compound & space group & functional & result & lab value \\
\hline
Mo4S3SeTe4 & P3m1 & r²SCAN+rVV10 & elastic stiffness constant C44 14.84 GPa; ν_VRH 0.204 & - \\
Ru3Ir2Co2 intermetallic & R-3m & MACE-MPA-0 (machine-learned potential) & elastic stiffness constant C44 135.7 GPa; ν_VRH 0.260; longitudinal wave speed cL in a polycrystal 5.928 km s⁻¹; transverse sound velocity vt of the polycrystalline aggregate 3.377 km s⁻¹; θD from the mean sound velocity 470.8 K & - \\
Sr3Ga2O6 & I4/mmm & SevenNet-0 (machine-learned potential) & elastic stiffness constant C44 52.98 GPa; ν_VRH 0.302 & - \\
CaRhN (calcium rhodium nitride) & P4_2/mmc & SevenNet-l3i5 (machine-learned potential) & elastic stiffness constant C44 29.27 GPa; ν_VRH 0.332; longitudinal wave speed cL in a polycrystal 5.100 km s⁻¹; transverse sound velocity vt of the polycrystalline aggregate 2.560 km s⁻¹; θD from the mean sound velocity 338.5 K & - \\
MgAgZn2 & I4/mmm & PET-MAD-S 1.6 (machine-learned potential) & elastic stiffness constant C44 29.40 GPa; ν_VRH 0.379; longitudinal wave speed cL in a polycrystal 3.827 km s⁻¹; transverse sound velocity vt of the polycrystalline aggregate 1.688 km s⁻¹; θD from the mean sound velocity 225.4 K & - \\
BaCdO2 (barium cadmium oxide) & P3_121 & MACE-MPA-0 (machine-learned potential) & elastic stiffness constant C44 13.72 GPa; ν_VRH 0.398; longitudinal wave speed cL in a polycrystal 3.900 km s⁻¹; transverse sound velocity vt of the polycrystalline aggregate 1.605 km s⁻¹; θD from the mean sound velocity 197.4 K & - \\
sodium hexafluorozirconate & P-31m & PET-MAD-S 1.6 (machine-learned potential) & elastic stiffness constant C44 40.04 GPa; ν_VRH 0.287; longitudinal wave speed cL in a polycrystal 4.870 km s⁻¹; transverse sound velocity vt of the polycrystalline aggregate 2.662 km s⁻¹; θD from the mean sound velocity 368.8 K & - \\
Sr2Cu intermetallic & I4/mcm & PET-MAD-S 1.6 (machine-learned potential) & elastic stiffness constant C44 6.16 GPa; ν_VRH 0.316; longitudinal wave speed cL in a polycrystal 3.105 km s⁻¹; transverse sound velocity vt of the polycrystalline aggregate 1.612 km s⁻¹; θD from the mean sound velocity 162.8 K & - \\
GaAlBAs3 & P3m1 & PET-OMat-S (machine-learned potential) & elastic stiffness constant C44 41.47 GPa; ν_VRH 0.247; Vickers hardness HV from an empirical formula 6.917 GPa; longitudinal wave speed cL in a polycrystal 5.500 km s⁻¹; transverse sound velocity vt of the polycrystalline aggregate 3.187 km s⁻¹; θD from the mean sound velocity 385.4 K & - \\
ZrNbSi2Bi2 & P4mm & PET-OMAD-S (machine-learned potential) & elastic stiffness constant C44 88.87 GPa; ν_VRH 0.230; longitudinal wave speed cL in a polycrystal 4.796 km s⁻¹; transverse sound velocity vt of the polycrystalline aggregate 2.840 km s⁻¹; θD from the mean sound velocity 344.8 K & - \\
RuRh4Al5 & P4/mmm & SevenNet-0 (machine-learned potential) & elastic stiffness constant C44 67.13 GPa; ν_VRH 0.371; longitudinal wave speed cL in a polycrystal 5.932 km s⁻¹; transverse sound velocity vt of the polycrystalline aggregate 2.690 km s⁻¹; θD from the mean sound velocity 378.6 K & - \\
CoWSb2 (cobalt tungsten antimonide) & P6_3/mmc & DFT-PBEsol & elastic stiffness constant C44 131.7 GPa; ν_VRH 0.288; longitudinal wave speed cL in a polycrystal 4.854 km s⁻¹; transverse sound velocity vt of the polycrystalline aggregate 2.647 km s⁻¹; θD from the mean sound velocity 335.6 K & - \\
Hg3Zn2S4Te & R3m & Stillinger-Weber (force field) & elastic stiffness constant C44 22.71 GPa; ν_VRH 0.346; longitudinal wave speed cL in a polycrystal 4.192 km s⁻¹; transverse sound velocity vt of the polycrystalline aggregate 2.035 km s⁻¹; θD from the mean sound velocity 234.2 K & - \\
Zr4SiSn & I422 & PET-OMat-S (machine-learned potential) & elastic stiffness constant C44 92.22 GPa; ν_VRH 0.221; longitudinal wave speed cL in a polycrystal 5.785 km s⁻¹; transverse sound velocity vt of the polycrystalline aggregate 3.462 km s⁻¹; θD from the mean sound velocity 411.7 K & - \\
WMoCuAl9 intermetallic & P312 & MACE-MPA-0 (machine-learned potential) & elastic stiffness constant C44 77.86 GPa; ν_VRH 0.290; longitudinal wave speed cL in a polycrystal 6.611 km s⁻¹; transverse sound velocity vt of the polycrystalline aggregate 3.593 km s⁻¹; θD from the mean sound velocity 485.7 K & - \\
Cd2Zn4Se3Te3 & P3m1 & Stillinger-Weber (force field) & elastic stiffness constant C44 22.68 GPa; ν_VRH 0.311; longitudinal wave speed cL in a polycrystal 4.046 km s⁻¹; transverse sound velocity vt of the polycrystalline aggregate 2.117 km s⁻¹; θD from the mean sound velocity 234.9 K & - \\
ScAg2Zn & Fm-3m & hybrid DFT (HSE06) & elastic stiffness constant C44 43.82 GPa; ν_VRH 0.376 & - \\
SrNi2Si2 (strontium nickel silicide) & I4/mmm & SevenNet-0 (machine-learned potential) & elastic stiffness constant C44 30.35 GPa; ν_VRH 0.327; longitudinal wave speed cL in a polycrystal 4.769 km s⁻¹; transverse sound velocity vt of the polycrystalline aggregate 2.419 km s⁻¹; θD from the mean sound velocity 315.6 K & - \\
CoPt5Zn4 intermetallic & P4/mmm & DFT-PBEsol & elastic stiffness constant C44 95.18 GPa; ν_VRH 0.332; longitudinal wave speed cL in a polycrystal 4.518 km s⁻¹; transverse sound velocity vt of the polycrystalline aggregate 2.268 km s⁻¹; θD from the mean sound velocity 315.9 K & - \\
Sc2CuGa intermetallic & P4/mmm & PET-OMAD-S (machine-learned potential) & elastic stiffness constant C44 66.49 GPa; ν_VRH 0.288; longitudinal wave speed cL in a polycrystal 5.141 km s⁻¹; transverse sound velocity vt of the polycrystalline aggregate 2.803 km s⁻¹; θD from the mean sound velocity 358.8 K & - \\
PtAu2Cu9 & P-3m1 & EAM (force field) & elastic stiffness constant C44 27.06 GPa; ν_VRH 0.356; longitudinal wave speed cL in a polycrystal 3.346 km s⁻¹; transverse sound velocity vt of the polycrystalline aggregate 1.584 km s⁻¹; θD from the mean sound velocity 227.8 K & - \\
Nb2MoRu & P4/mmm & PET-OMat-S (machine-learned potential) & elastic stiffness constant C44 67.01 GPa; ν_VRH 0.331; longitudinal wave speed cL in a polycrystal 5.869 km s⁻¹; transverse sound velocity vt of the polycrystalline aggregate 2.950 km s⁻¹; θD from the mean sound velocity 386.8 K & - \\
Sc3InSe6 & R3 & PET-OMat-S (machine-learned potential) & elastic stiffness constant C44 25.40 GPa; highest Γ-point phonon frequency of the simulation cell 258.0 cm^-1; ν_VRH 0.324; longitudinal wave speed cL in a polycrystal 4.456 km s⁻¹; transverse sound velocity vt of the polycrystalline aggregate 2.274 km s⁻¹; θD from the mean sound velocity 258.9 K & - \\
Mg2Y3In intermetallic & P-3m1 & PET-OMat-S (machine-learned potential) & elastic stiffness constant C44 24.39 GPa; ν_VRH 0.251; longitudinal wave speed cL in a polycrystal 4.373 km s⁻¹; transverse sound velocity vt of the polycrystalline aggregate 2.523 km s⁻¹; θD from the mean sound velocity 278.0 K & - \\
Ti3MoAl2 intermetallic & P4/mmm & PET-OMat-S (machine-learned potential) & elastic stiffness constant C44 71.79 GPa; ν_VRH 0.310; longitudinal wave speed cL in a polycrystal 6.214 km s⁻¹; transverse sound velocity vt of the polycrystalline aggregate 3.262 km s⁻¹; θD from the mean sound velocity 429.1 K & - \\
chalcopyrite silver indium selenide & - & DFT (LDA) & elastic stiffness constant C44 19.80 GPa; ν_VRH 0.399; longitudinal wave speed cL in a polycrystal 3.732 km s⁻¹; transverse sound velocity vt of the polycrystalline aggregate 1.531 km s⁻¹; θD from the mean sound velocity 172.3 K & longitudinal speed of sound = 3.296 km/s (tetragonal chalcopyrite, ceramic, ultrasonic resonance interference), transverse speed of sound = 1.515 km/s (tetragonal chalcopyrite, ceramic, ultrasonic resonance interference), Debye temperature = 138 K (chalcopyrite, single crystal) \\
AuCuIn2Sb4 (gold copper indium antimonide) & P3m1 & PET-MAD-S 1.6 (machine-learned potential) & elastic stiffness constant C44 13.46 GPa; ν_VRH 0.385; longitudinal wave speed cL in a polycrystal 3.123 km s⁻¹; transverse sound velocity vt of the polycrystalline aggregate 1.349 km s⁻¹; θD from the mean sound velocity 154.8 K & - \\
Al2BP2As & I-4m2 & PET-OMat-S (machine-learned potential) & elastic stiffness constant C44 59.36 GPa; ν_VRH 0.262; Vickers hardness HV from an empirical formula 7.937 GPa; longitudinal wave speed cL in a polycrystal 7.317 km s⁻¹; transverse sound velocity vt of the polycrystalline aggregate 4.157 km s⁻¹; θD from the mean sound velocity 521.7 K & - \\
In2TeSe & P-6m2 & PET-OMAD-S+D3(BJ) (machine-learned potential) & elastic stiffness constant C44 14.24 GPa; ν_VRH 0.278 & - \\
CdHgZn2Te4 & P3m1 & PET-OMat-S (machine-learned potential) & elastic stiffness constant C44 13.86 GPa; ν_VRH 0.313; longitudinal wave speed cL in a polycrystal 3.112 km s⁻¹; transverse sound velocity vt of the polycrystalline aggregate 1.625 km s⁻¹; θD from the mean sound velocity 168.7 K & - \\
La2Si2Te & R-3m & PET-OMat-S (machine-learned potential) & elastic stiffness constant C44 49.90 GPa; ν_VRH 0.278; longitudinal wave speed cL in a polycrystal 4.266 km s⁻¹; transverse sound velocity vt of the polycrystalline aggregate 2.366 km s⁻¹; θD from the mean sound velocity 263.7 K & - \\
ScInN & R-3m & SevenNet-0 (machine-learned potential) & elastic stiffness constant C44 1.97 GPa; ν_VRH 0.399; longitudinal wave speed cL in a polycrystal 3.304 km s⁻¹; transverse sound velocity vt of the polycrystalline aggregate 1.352 km s⁻¹; θD from the mean sound velocity 166.8 K & - \\